B2 YAu [Pm-3m] by r2SCAN => electron-phonon coupling constant λ 0.564, electrons' mean free path at 300 K 4.895 nm
NaCuZrS$_{3}$ [Cmcm] by r2SCAN => formation energy -1.4 eV per atom
Lu$_{3}$YB$_{4}$ [R-3m] by r2SCAN (remark: the magnetic order is undecided) => largest atomic moment 0.14 μB, magnetisation 0.02 T, size of the spin polarisation at Fermi level 5 %, lead of parallel spins over the best other order -3 meV per magnetic atom
Rb6NiGe2O8 [P-1] by PBE+U => lattice constant a 6.683 Å, lattice constant b 7.126 Å, lattice constant c 8.086 Å
Zr4Al2CN [P-3m1] by PET-MAD-S 1.6 (machine-learned potential) => lowest optical phonon at the zone centre (negative if imaginary) 72.71 cm⁻¹
PS [C2/m] by HSE06+D3 => volume 21 Å³ per atom [lab value: PS (C2/c): volume 23.57 Å³/atom (diffraction)]
Pd$_{2}$AgGa [Immm] by r2SCAN => net magnetic moment 0.0 μB per atom
AgAl3 [Pm-3m] by PBE => density of states within about 0.2 eV of the Fermi level 0.347 states/eV per atom, mean Fermi velocity 12.96 10⁵ m/s
MgPd$_{3}$ [I4/mmm] by PBEsol => resistivity times mean free path, ρλ (in the basal plane) 15.19 10⁻¹⁶ Ω m², resistivity times mean free path, ρλ (along c) 22.01 10⁻¹⁶ Ω m²
4H-Cu [P63/mmc], (0001) surface, 4.1 Å film by CHGNet 0.3.0 (machine-learned potential) => surface energy 0.9 J/m² [lab value: Cu (Fm-3m): mean surface energy 1.73 J/m²]
Ir$_{4}$B$_{5}$ [C2/m] by PBE => formation energy -0.1 eV per atom
GdCu$_{2}$Si$_{2}$ [I4/mmm] by r2SCAN => net magnetic moment 0.0 μB per atom
K$_{2}$CuF$_{5}$ [Pnma] by r2SCAN => net magnetic moment 0.0 μB per atom
Sc$_{3}$AlN$_{4}$ [I4/mmm], $\mathrm{Pb_{Al}}$, 1/4 substitution by PET-MAD-S 1.6 (machine-learned potential) => substitution energy 4.8 eV
geikielite (MgTiO3) [R-3] by PBEsol => shear modulus (Hill average) 89.96 GPa, Young's modulus (Hill average) 230.4 GPa, elastic constant C11 331.3 GPa, elastic constant C12 144.6 GPa, elastic constant C13 93.47 GPa
Ni$_{3}$V$_{2}$O$_{8}$ [R-3m] by r²SCAN+rVV10 => volume 10 Å³ per atom [lab value: Ni3V2O8 (Cmce): volume 10.65 Å³/atom (diffraction)]
NiRhAs [P4/nmm] by r²SCAN+rVV10 => density 10.11 g/cm³, energy above competing phases -51 meV/atom, cohesive energy 5.04 eV/atom, states at Fermi level 0.14 per eV per atom [lab value: density 10.09 g/cm³ (zaccariniite)]
SrPd$_{2}$Ge$_{2}$(103) [I4/mmm] by r²SCAN+rVV10 => surface energy 1.0 J/m²
Co16C [Im-3m] by r2SCAN => net magnetic moment 1.7 μB per atom
K$_{2}$Ni$_{2}$PtO$_{6}$ [R3] by r2SCAN => density 5.65 g/cm³, cohesive energy 4.26 eV/atom
Ba3Mn2O8 [R-3m] by r2SCAN => density 5.34 g/cm³, energy above competing phases -63 meV/atom, cohesive energy 5.28 eV/atom [lab value: density 5.25 g/cm³]
HfTa$_{2}$H$_{4}$ [I4$_{1}$/a] by r²SCAN+rVV10 => net magnetic moment 0.0 μB per atom
LiMg$_{2}$AlSe$_{4}$ [Pmn2$_{1}$] by r²SCANh => net magnetic moment 0.0 μB per atom
InGaS$_{2}$ [P6$_{3}$mc], 2D form, 1L nanosheet by PET-OMat-S+D3(BJ) (machine-learned potential) => cleavage energy 0.3 J/m²